Simulation summary

Within HSE06, PtAuPb2 (Pmma) (remark: doubtful: it includes the strain energy of another functional's geometry) is found to have a total-energy difference E − E_P3̄m1 of 34.92 meV per atom.

Within r²SCAN, orthorhombic Ta-Mo compound TaMo₃ (Immm) is found to have a shear modulus of 115 GPa, a Young's modulus E of 301 GPa, a Poisson's ratio of 0.30, a crystal density of 12.1 g/cm³, a hydrostatic bulk modulus of 257 GPa and a universal anisotropic index of 0.31.

Within r²SCAN, V2Ru2SbAs (Pm) is found to have an E_above_hull of 42 meV per atom, a cohesive energy per atom of 4.93 eV per atom, a crystal density of 8.17 g/cm³ and a formation energy per atom including spin-orbit coupling of -0.371 eV per atom.

KSnH3 (P21/m) was studied in r²SCAN, where its intralayer electron effective mass equals 0.75 mₑ, its electron DOS effective mass equals 1.1 mₑ, its effective density of states at the conduction band edge at 300 K equals 3e+19 cm⁻³, its spacing of the two lowest CBs equals 0.24 eV, its valence-band hole effective mass equals 1.1 mₑ and its in-plane hole effective mass m*_h,∥ equals 1.2 mₑ.

Within r²SCAN, rhombohedral Rb₃SbF₆ (R3) ((0001) plane strained biaxially by -1%) is found to have a calculated band gap of 4.96 eV.

Within r²SCAN, tetragonal Yb-Zn-Ga-Al compound YbZnGaAl₂ (I4mm) is found to have a 5d-projected electron count per Yb site in the occupied bands of 2.0, an E_F-referenced center of mass of the occupied Yb 5d partial DOS of -3.44 eV, a 4f-projected electron count per Yb site in the occupied bands of 13.8, an E_F-referenced center of mass of the occupied Yb 4f partial DOS of -0.34 eV, a 3d-projected electron count per Zn site in the occupied bands of 9.9 and an E_F-referenced center of mass of the occupied Zn 3d partial DOS of -7.97 eV.

Within LAK, orthorhombic Ag₂GeS₃ (Cmc2₁) (r2SCAN-optimized structure) is found to have a calculated direct band gap of 1.46 eV. When it is measured, the smallest direct gap is 2.13 eV (powder, UV-vis diffuse reflectance).

Within PET-MAD-S 1.6 (machine-learned potential), a neutral Si-on-Pd antisite (Si_Pd) in rhombohedral Ba₂Pd₆SiP (R3̄m) (30-atom supercell, referenced to the pure elements) is found to have an E_form of 0.89 eV.

monoclinic Ti₈GeSb₂ (C2/m) was studied in r²SCAN, where its net magnetic moment μ equals 0.09 μB per atom.

WTiSiGe3 (C2) was studied in PBEsol+DMFT, where its maximum PM-phase persistent d-shell moment equals 0.109 μ_B, its largest instantaneous d-shell magnetic moment equals 1.631 μ_B and its effective mass enhancement equals 1.064.

Within r²SCAN+rVV10, rhombohedral BaAg₂Si (barium silver silicide) (R3m) is found to have a D(E) averaged from about 0.2 eV below to about 0.2 eV above E_F of 0.549 states/eV per atom and a mean magnitude of the group velocity on the Fermi surface of 4.286 10⁵ m/s.

Within r²SCAN+rVV10, orthorhombic Rb₂KLiTe₂ (rubidium potassium lithium telluride) (Ibam) is found to have a calculated minimum vertical band gap in the presence of SOC of 2.35 eV.

monoclinic ordered CaS₀.₈Se₀.₂ (C2/m) was studied in HSE06, where its calculated band gap equals 3.26 eV.

Within r²SCAN, orthorhombic CuCoZrS₄ (copper cobalt zirconium sulfide) (Imma) is found to have a 3d-projected electron count per Cu site in the occupied bands of 9.7, an occupied Cu 3d band center relative to the valence band maximum of -2.13 eV, a 3d-projected electron count per Co site in the occupied bands of 7.6, an occupied Co 3d band center relative to the valence band maximum of -1.99 eV, a 4d-projected electron count per Zr site in the occupied bands of 2.6 and a 3p-projected electron count per S site in the occupied bands of 4.7.

Within PET-OMat-S (machine-learned potential), orthorhombic Ti-Ta-Pt compound Ti₅TaPt₆ (Cmmm) is found to have an isotropic shear modulus μ (Hill approximation) of 84.06 GPa, a Hill-averaged Young's modulus of 220.5 GPa, a Poisson's ratio (Voigt–Reuss–Hill average) of 0.311, a longitudinal wave velocity of the polycrystalline aggregate of 4.675 km/s, a transverse acoustic velocity v_T in polycrystalline form of 2.446 km/s and an elastic Debye temperature θ_D of 325.6 K.

monoclinic Ti-Ta-Al compound Ti₆TaAl₃ (P2₁/m) was studied in r²SCAN, where its minimum Ti–Al interatomic distance equals 2.75 Å, its minimum Ti–Ta interatomic distance equals 2.77 Å and its NN Ti–Ti separation equals 2.78 Å.